Q: What does r²SCAN+U+rVV10 give for Fr2NaMoI6 (space group #225)?
A: The ΔE_hull is 20 meV/atom, the ρ_calc is 5.30 g/cm3 and the energy of formation including the spin-orbit interaction is -1.181 eV atom⁻¹.

Q: What does r²SCAN+rVV10 give for C22H24Cl4Cu2N6S2 (space group #2)?
A: The unsigned quadrupole coupling constant (QCC) of S is 40.9 MHz and the highest nuclear quadrupole resonance frequency of sulfur is 22.2 MHz.

Q: What does r²SCAN+U give for Mg11Ni2Mn7Ge10O40 (space group R-3m)?
A: The shear modulus of elasticity is 92 GPa and the Young's modulus (Y) is 235 GPa.

Q: What does LDA give for Ta4Nb4MnFe (space group #65)?
A: The N(E) within ~0.4 eV of E_F is 0.889 states/eV per atom.

Task: estimate the r²SCAN+rVV10 result for BaAl4Se7 (space group #7) (for T = 300 K).
Answer: phonon frequency below which 50% of the heat is carried for a grain size of 100 nm 91 cm-1 and phonon frequency below which 90% of the heat is carried for a grain size of 100 nm 329 cm-1

Q: What does HSE06 give for cubic Si(100)/tetragonal MgSiAs2(001), coincidence cell 3 (remark: this method missed its lab check)?
A: The VBO (Si − MgSiAs2) is 0.54 eV and the CBO (Si − MgSiAs2) is -0.09 eV.

Q: What does HSE06 give for KGdI4 (space group P2/m)?
A: The volume is 48 Å^3/atom.

Task: estimate the r2SCAN result for LaHfZn17 (space group #160).
Answer: σ_abs/V for a small spherical nanoparticle in water at λ = 400–700 nm 8.9 μm²/μm³ and σ_abs/V for a small spherical nanoparticle in water at λ = 700–1350 nm 3.7 μm²/μm³

Q: What does HSE06 give for Cl at the O position (Cl_O) in strontium orthogermanate (space group #33) (crystallographic site 4a located at 0.14, 0.33, 0.61)?
A: The (1+/1-) thermodynamic transition level above the valence band edge is 4.15 eV and the (1+/1-) thermodynamic transition level below the conduction band edge is 1.32 eV.

Task: estimate the r2SCAN result for Au2SbTe (space group #160).
Answer: ε″ (interband, 3 eV) 9.5 and ε″ (interband, 5 eV) 3.7

Task: estimate the r²SCAN+rVV10 result for RbTaSBr4 (space group #5).
Answer: elastic stiffness constant C11 23.1 GPa, elastic stiffness constant C12 10.9 GPa, elastic stiffness constant C13 7.5 GPa, elastic stiffness constant C22 17.1 GPa, elastic stiffness constant C23 13.5 GPa and elastic stiffness constant C33 36.5 GPa

Q: What does HSE06 give for Mg2TaNi3Bi3 (space group #9)?
A: The computed E_g is 0.4 eV.

Q: What does r²SCAN+rVV10 give for PdZr2Te4 (space group #12)?
A: The Te 5p electron count per atom (filled states) is 4.3 and the barycentre of the filled part of the Te 5p band referenced to the Fermi energy is -3.44 eV.

As measured, unstrained Nb3Si (Pm-3n) has a band gap of 0 eV (a metal, no gap).
Task: estimate the r2SCAN result for A15 Nb3Si (space group #223) (under biaxial strain of +3% in the (001) plane, other dimensions fixed).
Answer: computed E_g 0.0 eV

Task: estimate the r2SCAN result for Sr3BiAlO6 (space group #14) (for T = 600 K).
Answer: single-grain lattice thermal conductivity κ_l (a axis, 100 nm grain) 2.0 W/(m K), grain-interior phonon thermal conductivity parallel to b at 100 nm grain size 1.1 W/(m K) and phonon thermal conductivity in the c direction inside one 100 nm grain 2.0 W/(m K)

Task: estimate the r2SCAN result for the Tm6ReO12 (0001) surface (space group #148) (terminated by 3 O, with 3 O and 3 Tm beneath).
Answer: surface energy per unit area 1.0 J/m²

When MnGeO3 (orthopyroxene (enstatite type), Pbca) is measured, the refractive index is 1.834 (single crystal, at 589 nm, greatest principal value).
Task: estimate the HSE06 result for manganese metagermanate (space group #15).
Answer: high-frequency dielectric constant 3.54, refractive index 1.88, optical birefringence 0.045, below-bandgap Fresnel reflectance 0.093 and electronic dipole polarizability 6.52 Å³ per formula unit

Q: What does PBEsol give for Pd6Ni2AgSn3 (space group #12)?
A: The mean interatomic distance between nickel and its 12 nearest neighbouring atoms is 2.771 Å and the mean interatomic distance between silver and its 12 nearest neighbouring atoms is 2.807 Å.

Task: estimate the r²SCAN+rVV10 result for C2H5KN3O4PS (space group #2).
Answer: m_e* 4.80 m0

Task: estimate the r²SCAN+rVV10 shifted to the HSE06 gap result for SrThP2S8 (space group #135).
Answer: direct absorption onset at α = 1 μm⁻¹ 3.66 eV, computed absorption edge offset above E_g 0.30 eV, direct absorption onset at α = 10 μm⁻¹ 4.26 eV, direct contribution to the absorption coefficient at 589 nm 0.00 per μm and η_max of an ideal 0.5 μm thick solar cell (direct transitions only) 0.8 %

Task: estimate the r2SCAN result for Sc2FePt3Si4 (space group #115).
Answer: T_MF 431 K, Curie–Weiss temperature -536 K, magnon bandwidth 151 meV and maximum magnon velocity 83 km/s

Task: estimate the r2SCAN result for HgHF3 (space group #14).
Answer: volume 12 Å^3/atom

Q: What does r²SCAN with HSE06 band edges give for I on Te's site in skutterudite Co2Ge3Te3 (space group R-3) (site 18f at 0.02 0.18 0.33, in the growth that favours it most) (remark: further charges may be stable)?
A: The defect formation enthalpy with the Fermi energy at midgap is 1.62 eV.

Task: estimate the r²SCAN+rVV10 result for amorphous In70Mg20Sn10 oxide (remark: a learned potential made the glass; this method failed its lab check; its conductivities tend to be low).
Answer: Allen–Feldman (AF) thermal conductivity at room temperature 0.761 W/(m K) and 300 K thermal diffusivity 0.307 mm²/s

Task: estimate the r2SCAN result for Rb2TlCuF6 (space group #225).
Answer: volume 17 Å^3/atom

Q: What does r2SCAN give for barium cadmium diphosphate (space group #2) (for T = 300 K)?
A: The phononic part of the thermal conductivity is 1.2 W/(m K), the isotopically pure lattice thermal conductivity is 1.2 W/(m K), the lattice thermal conductivity at a grain size of 100 nm is 1.0 W/(m K), the phonon thermal diffusivity is 0.56 mm²/s, the C_V/V is 2.08 MJ/(m³ K) and the heat-capacity-weighted anharmonic linewidth (% of frequency) is 4.7.

Task: estimate the r2SCAN result for VNi12Sn3 (space group P4/mmm).
Answer: V_zz at the V nucleus 1.33 ×10²¹ V/m², η of the EFG at V 0.00, unsigned quadrupole coupling constant (QCC) of V 1.67 MHz and highest nuclear quadrupole resonance frequency of vanadium 0.359 MHz

Task: estimate the r2SCAN result for Ce4TiO4Se4 (space group #12).
Answer: plasma energy 0.46 eV, square root of the mean-square Fermi velocity 0.45 ×10⁵ m/s, product of resistivity and mean free path 145 ×10⁻¹⁶ Ω m², minimum plasma frequency 0.24 eV, maximum plasma energy ħω_p 0.67 eV and ρλ along the most favorable axis 90.4 ×10⁻¹⁶ Ω m²

Q: What does r2SCAN give for Sc3Rh4Zn (space group #166)?
A: The formation energy per atom is -1.0 eV atom⁻¹.

Q: What does r²SCAN+U+rVV10 give for CsTlCo2Br8 (space group #2)?
A: The NN Co–Br separation is 2.32 Å, the NN Tl–Br separation is 3.24 Å and the NN Cs–Br separation is 3.69 Å.

Task: estimate the r2SCAN result for dipotassium trimolybdate (space group #15).
Answer: Fröhlich coupling constant α for electrons 17.0, α_h 11.1 and average ħω_LO 40 meV

Q: What does HSE06 give for RbTl2CuCl5 (space group I4/mcm)?
A: The maximum absolute local magnetic moment on Cu (atomic-sphere integration) is 0.41 μ_B.